DFT results

* amorphous Sb43Ge11Se25Te21: r2SCAN+rVV10 (remark: a learned potential made the glass) dens. 5.597 g/cm³, Young's modulus (Y) 24.469 GPa, mean coordination number 2.787, average bond distance 2.743 Å, formation energy -0.036 eV per atom
* CaThNb2O8 (C2): r2SCAN crystallographic density Dx 6.22 g/cm³, energy relative to competing phases 1 meV/atom, E_coh 7.03 eV per atom [experiment: CaThNb2O8 (monoclinic, C2/c): density = 6.18 g/cm³ (powder)]
* pyroxene-type BiGaO3: r2SCAN crystallographic density Dx 7.80 g/cm³, energy relative to competing phases 16 meV/atom, E_coh 4.41 eV per atom
* CsK2CeCl6 (R3): PBEsol crystallographic density Dx 2.588 g/cm³, average nearest-neighbor distance 2.875 Å, lattice constant a 7.809 Å, c-axis lattice parameter 20.55 Å, ⟨d⟩ from the K site to its 6 NNs 3.139 Å
* monoclinic Be2Si2P3Bi (C2, #5): r2SCAN crystallographic density Dx 4.147 g/cm³, average nearest-neighbor distance 2.238 Å, lattice constant a 11.83 Å, b-axis length 5.319 Å, c-axis lattice parameter 5.342 Å, angle β between the conventional lattice vectors a and c 116.3 deg
* orthorhombic Tb3Cu4Ge4 (Immm, #71): r2SCAN crystallographic density Dx 8.80 g/cm³, energy relative to competing phases -22 meV/atom, D(EF) 0.19 per eV per atom
* monoclinic InNF (C2/m, #12): r2SCAN+rVV10 (remark: elastically unstable) crystallographic density Dx 3.93 g/cm³
* L12 FeNi3 (Pm-3m): r2SCAN crystallographic density Dx 8.87 g/cm³, energy relative to competing phases -29 meV/atom, E_coh 4.79 eV per atom, D(EF) 0.61 per eV per atom
* monoclinic CaMgMn2O4 (Pc, #7): r2SCAN crystallographic density Dx 3.64 g/cm³, energy relative to competing phases 81 meV/atom, E_coh 5.12 eV per atom
* orthorhombic Y3NiGa10 (Pmmm, #47): r2SCAN crystallographic density Dx 6.50 g/cm³, energy relative to competing phases -9 meV/atom, E_coh 3.84 eV per atom, D(EF) 0.22 per eV per atom
* glassy B0.65Al0.35O1.5: r2SCAN+rVV10 (remark: a learned potential made the glass) dens. 2.225 g/cm³, Young's modulus (Y) 56.582 GPa, ⟨CN_cation⟩ 3.529, average bond distance 1.560 Å, formation energy -2.728 eV per atom
* triclinic Cu2Zn2Ge3I12 (P-1, #2): r2SCAN+rVV10 crystallographic density Dx 5.15 g/cm³, energy relative to competing phases 10 meV/atom, E_coh 2.56 eV per atom
* VBSeS3 (C2/m): r2SCAN+rVV10 crystallographic density Dx 3.48 g/cm³, energy relative to competing phases 30 meV/atom, E_coh 4.55 eV per atom, D(EF) 0.17 per eV per atom
* amorphous Al$_2$O$_3$/Y$_2$O$_3$-doped SiO$_2$ (9.9 mol% Al$_2$O$_3$ and 6.4 mol% Y$_2$O$_3$): a learned potential dens. 2.575 g/cm³, number density n 68.924 atoms/nm³, ⟨CN_cation⟩ 4.269
* cubic PaSc3Pd12 (Im-3m, #229): r2SCAN crystallographic density Dx 10.60 g/cm³, energy relative to competing phases -35 meV/atom, E_coh 5.14 eV per atom, D(EF) 0.14 per eV per atom
* melt-quenched amorphous Fe0.42Co0.31Mo0.15Ta0.12: r2SCAN (remark: a learned potential made the glass; some cells are partly ordered) mass density ρm 10.0 g/cm³
* LiMg6Rh (I4/mmm): r2SCAN crystallographic density Dx 2.79 g/cm³, energy relative to competing phases 13 meV/atom, E_coh 2.36 eV per atom, D(EF) 0.33 per eV per atom
* trigonal Cr2Sn2S5 (P-3m1, #164): r2SCAN+rVV10 crystallographic density Dx 4.70 g/cm³, energy relative to competing phases 193 meV/atom, E_coh 3.94 eV per atom, D(EF) 0.34 per eV per atom
* monoclinic Cs2PtGe2 (C2/c, #15), no spin: r2SCAN+rVV10 crystallographic density Dx 6.14 g/cm³, E_coh 3.43 eV per atom, D(EF) 0.42 per eV per atom
* orthorhombic MnSc2HfSe6 (Fdd2, #43): r2SCAN+rVV10 crystallographic density Dx 5.63 g/cm³, energy relative to competing phases 43 meV/atom, E_coh 5.07 eV per atom
* cubic ScNi (Pm-3m, #221): PBEsol crystallographic density Dx 5.649 g/cm³, average nearest-neighbor distance 2.705 Å, lattice constant a 3.123 Å, mean interatomic distance between nickel and its 8 nearest neighbouring atoms 2.705 Å [experiment: a = 3.171 Å (polycrystal, X-ray diffraction)]
* orthorhombic Sr2PaP3 (Immm, #71): r2SCAN+rVV10 crystallographic density Dx 5.24 g/cm³, E_coh 4.96 eV per atom
* glassy Si0.81Ta0.14Ti0.05O2.07: a learned potential dens. 2.905 g/cm³, number density n 64.301 atoms/nm³, ⟨CN_cation⟩ 4.163
* glassy Ge0.17Te0.83: a learned potential dens. 5.447 g/cm³, number density n 27.740 atoms/nm³, mean coordination number 2.558
* glassy Hf0.67Si0.14Ba0.13Al0.06O1.84: r2SCAN+rVV10 (remark: a learned potential made the glass) mass density ρm 7.40 g/cm³
* glassy Hf0.41La0.37Sc0.22O1.7: r2SCAN+rVV10 (remark: a learned potential made the glass) mass density ρm 7.06 g/cm³
* HgRu2P (Cmcm): r2SCAN crystallographic density Dx 11.52 g/cm³, average nearest-neighbor distance 2.440 Å, lattice constant a 3.091 Å, b-axis length 13.44 Å, c-axis lattice parameter 6.020 Å, ⟨d⟩ from the Hg site to its 13 NNs 3.037 Å
* glassy As0.05Sb0.6Se0.35: r2SCAN+rVV10 (remark: a learned potential made the glass) mass density ρm 5.72 g/cm³
* Ni9CuZn8TlTe2 (I-4m2): r2SCAN crystallographic density Dx 8.65 g/cm³, E_coh 3.26 eV per atom, D(EF) 0.39 per eV per atom
* ScZrNi2SnSb (R3m): r2SCAN crystallographic density Dx 7.23 g/cm³, energy relative to competing phases 14 meV/atom, E_coh 4.99 eV per atom
* monoclinic boron carbide (Cc, #9): r2SCAN crystallographic density Dx 2.54 g/cm³, energy relative to competing phases -39 meV/atom, E_coh 6.60 eV per atom [experiment: B4C (R-3m): density = 2.52 g/cm³ (pore-free); B4C (rhombohedral, R-3m): cohesive energy = 6.36 eV per atom (atomization energy from thermochemical data at 298 K)]
* glassy Sn0.72Si0.19In0.09O1.96: r2SCAN+rVV10 (remark: a learned potential made the glass) dens. 5.843 g/cm³, Young's modulus (Y) 106.741 GPa, ⟨CN_cation⟩ 5.456, average bond distance 2.013 Å, formation energy -1.940 eV per atom